The (001) facet of S4 Se1 Zn5 [I-4m2] (top layer a half layer of Zn, then S, Zn, S, Zn, S, Zn and Se, from the bulk band edges) was studied in r2SCAN, where its VBM depth below vacuum equals 5.7 eV.
intermetallic ZrMn₃Rh₄ [Im-3m] was studied in r2SCAN + SOC, where its μ_orb of Zr (spins ∥ a) equals -0.005 μ_B, its μ_orb of Mn (spins ∥ a) equals 0.010 μ_B and its μ_orb of Rh (spins ∥ a) equals 0.017 μ_B.
Within r2SCAN, MoFeNi6 [P4/mmm] is found to have a reflectivity (450 nm) of 65 %, a reflectivity (550 nm) of 67 %, a reflectivity (633 nm) of 69 % and a reflectivity (650 nm) of 69 %.
In experiments on Ni on Si, the Schottky barrier for electrons is 0.61 eV (n-type) and the Schottky barrier for holes is 0.51 eV (p-type, etched surface). Within r2SCAN with HSE06 band edges, the Ni/Si(100) metal-semiconductor junction is found to have an n-type barrier height of 0.534 eV and a p-type barrier height of 0.585 eV.
double perovskite Sr₂YBiO₆ was studied in GW (G₀W₀@r2SCAN), where its calculated band gap equals 4.4 eV.
Within r2SCAN+rVV10, CsYMgS₃ (cesium yttrium magnesium sulfide) [Cmcm] is found to have a convex hull distance ΔE_hull of 40 meV per atom, an energy of cohesion of 4.67 eV per atom and a density of 3.39 g/cm3.
Within AM05, intermetallic MgLuScIn [F-43m] is found to have a frequency of the lowest Γ-point optical mode (negative values denote imaginary frequencies) of 123.7 cm^-1.
The (010) facet of Sc₃Mn₂PdGe₃ (scandium manganese palladium germanide) [Amm2] (16.9 Å film) was studied in HSE06 (remark: not the ground state), where its average DOS within approximately ±0.2 eV of the Fermi level equals 0.319 states/eV per atom, its near-EF spin polarization equals 16.78 % and its largest on-site spin moment equals 4.130 μ_B.
Experiment gives KTaO3 (Pm-3m) a shear modulus of 124 GPa, a Young's modulus of 316 GPa, a Poisson's ratio of 0.27, a C11 of 431 GPa (cubic, single crystal, 298 K) and a C12 of 102.7 GPa (cubic perovskite, single crystal, Brillouin scattering). Within optB86b-vdW, KTO [Pm-3m] is found to have an isotropic shear modulus of 128 GPa, an orientation-averaged Young's modulus of 316 GPa, a Poisson's ratio (polycrystalline average) of 0.235, an elastic stiffness constant C11 of 444 GPa, an elastic stiffness constant C12 of 76.9 GPa and an elastic stiffness constant C13 of 76.9 GPa.
Within r2SCAN+rVV10, dizirconium carbide [R-3m] is found to have an enthalpy of formation of -0.8 eV per atom.
La2Cu7Al3 [P2/m] was studied in r2SCAN, where its density equals 6.73 g/cm3, its decomposition energy ΔEd (compound minus competing phases) equals 0 meV per atom, its energy of cohesion equals 4.16 eV per atom and its electronic density of states at the Fermi level N(EF) equals 0.45 per eV per atom.
Within r2SCAN, the (001) facet of Ir1 O9 P3 [P-1] (top layer a half layer of Ir, then O) is found to have a lowest empty surface level below the bottom of the conduction band of 2.43 eV and a mean tensile surface stress (τ11 + τ22)/2 of 0.0 N/m.
The O 1s core level of scheelite gadolinium vanadate was studied in HSE06, where its binding energy relative to the valence band maximum equals 526.38 eV.
Within derived from perturbation theory for the dielectric response (r2SCAN), Pb₇SnTe₈ (lead tin telluride) [Fm-3m] is found to have a maximum principal refractive index n_max of 5.05 and a mean Born dynamical charge on Sn of 6.38 e.
Within r2SCAN, K3 O7 Si2 Sm1 [P6₃/mcm] (remark: 4f levels left out) is found to have a convex hull distance ΔE_hull of 0.0 meV per atom and a density of 3.46 g/cm3.
Ge1 La2 Se1 [P4/mmm] was studied in r2SCAN+rVV10, where its shortest La–Ge distance equals 3.08 angstrom and its shortest La–Se distance equals 3.08 angstrom.
Within r2SCAN+rVV10, a tetragonal ZrO₂(001)/rock-salt MgO(100) stack is found to have an interface separation energy of 0.917 J/m², a smallest cross-interface atomic separation of 2.01 angstrom and an interface dipole barrier of 1.05 eV.
Within r2SCAN, the a-ZrO₂–Ba₃Pt interface (remark: a learned potential made the glass; this method failed a lab check: effective work function on HfO₂) is found to have an effective metal work function of 3.54 eV.
a body-centered tetragonal In(101)/trigonal SrMg₂As₂(0001) stack was studied in r2SCAN+rVV10 (remark: this method failed a lab check: work of separation), where its interface separation energy equals 0.765 J/m².
Ge1 N1 Zr3 [Cmcm] was studied in r2SCAN, where its ħω_p equals 3.20 eV, its rms Fermi velocity ⟨v_F²⟩^(1/2) equals 3.89 ×10⁵ m/s, its figure of merit ρ0λ equals 20.2 ×10⁻¹⁶ Ω m², its minimum plasma frequency equals 2.15 eV, its maximum Drude plasma frequency equals 4.39 eV and its ρ0λ along the best axis equals 11.4 ×10⁻¹⁶ Ω m².
Within r2SCAN, Bi₂OsO₆ (bismuth osmium oxide) [P-1] is found to have a Fermi-level DOS including spin-orbit effects of 0.25 per eV per atom.
Within r2SCAN+U+rVV10, Sn₂VF₆ (tin vanadium fluoride) [C2/m] is found to have a largest magnetic moment from the spin density integrated over an atomic sphere of 2.23 μ_B.
Bi1 Ge2 In1 [I-42d] was studied in r2SCAN+rVV10, where its density equals 6.41 g/cm3, its decomposition energy ΔEd (compound minus competing phases) equals 190 meV per atom, its energy of cohesion equals 3.16 eV per atom and its electronic density of states at the Fermi level N(EF) equals 0.10 per eV per atom.
Within r2SCAN, YAg5S4 [Immm] is found to have a m*_DOS (electrons) of 0.19 m₀, a Nc at 300 K of 2e+18 cm^-3, an energy offset of the second conduction band from the first of 1.45 eV, a hole effective mass of 0.83 m₀, an effective hole mass for density of states calculations of 1.1 m₀ and an effective DOS Nv (T = 300 K) of 3.1e+19 cm^-3.